Simulation summary

1. K8Al2O7 (space group Pa-3, #205): r2SCAN calculated band gap 2.48 eV
2. LaNi12B6 (space group Cmc21, #36): r2SCAN volume 10.2 Å³/atom [lab value: volume = 10.37 Å³/atom (diffraction)]
3. Mg2CuZn (space group Cmcm, #63): r2SCAN quadrupole coupling size (Cu) 19.7 MHz, highest NQR line (Cu) 10.7 MHz, field gradient Vzz (Zn) 2.44 ×10²¹ V/m², field gradient's asymmetry (Zn) 0.57, quadrupole coupling size (Zn) 7.20 MHz, highest NQR line (Zn) 2.05 MHz
4. CdB2PbO6 (space group R-3), -1.2% biaxial strain in the (10-10) plane: r2SCAN calculated smallest direct gap 2.399 eV
5. PmOI (space group P4/nmm, #129): r²SCAN+rVV10 (remark: 4f levels left out) energy above hull 0.0 meV/atom, density 6.38 g/cm³, formation energy with spin-orbit coupling -2.996 eV/atom
6. Ba2Cu3VS6 (space group C2/c, #15): r2SCAN bulk over shear modulus 2.39, longitudinal sound speed 3.82 km/s, transverse sound speed 1.98 km/s, mean sound speed 2.22 km/s, Debye temperature 236 K, minimum lattice thermal conductivity 0.55 W/(m K)
7. CaC4O4 (space group I41/amd), -0.8% uniaxial strain along [100]: HSE06 calculated band gap 5.50 eV
8. (121) La3CoCu surface (space group P-1, #2), spin-restricted: r2SCAN surface energy 0.76 J/m2
9. AgGaAl2 (space group P4/mmm): r2SCAN field gradient Vzz (Al) 0.30 ×10²¹ V/m², field gradient's asymmetry (Al) 0.00, quadrupole coupling size (Al) 1.08 MHz, highest NQR line (Al) 0.323 MHz
10. CdZnSeS (space group P3m1, #156): r2SCAN largest Pockels coefficient 4.07 pm/V, largest n3r 62.4 pm/V, largest n3r over the permittivity along the field 6.55 pm/V
11. MgCdInBi (space group Pmmm), -2.4% uniaxial strain along [001]: r2SCAN volume 25.2 Å³/atom
12. YBiO4 (space group P2/c, #13), N_O, 4g site at (0.25, 0.45, 0.98): r²SCAN with HSE06 band edges (remark: further charges may be stable) unpaired electrons (charge +3) 0.00, unpaired electrons (charge +2) 1, unpaired electrons (charge +1) 0.00, unpaired electrons (charge -1) 0.00
13. calcite-type magnesium carbonate, F_O, under the most favorable growth conditions for the defect: r²SCAN with HSE06 band edges formation energy with Fermi level in mid gap 2.52 eV
14. Sc2PdSn (space group P21/m): r2SCAN unscreened plasma energy of free electrons 1.68 eV, least unscreened plasma energy over polarisations 1.53 eV, lowest plasmon 12.88 eV, plasmonic quality −ε1/ε2 at 633 nm 0.11, sunlight absorbed by an opaque piece 46 %, daylight through a 10 nm film 31 %
15. La3CuO6 (space group P2/m): r2SCAN isochoric specific heat at 298 K 0.358 J/(g K)
16. amorphous Ge26Se43Te31: r²SCAN+rVV10 (remark: a learned potential made the glass) harmonic heat capacity (100 K) 0.194 J/(g K), harmonic heat capacity (150 K) 0.227 J/(g K), harmonic heat capacity (200 K) 0.243 J/(g K), harmonic heat capacity (250 K) 0.252 J/(g K), harmonic heat capacity (300 K) 0.257 J/(g K), harmonic heat capacity (400 K) 0.263 J/(g K)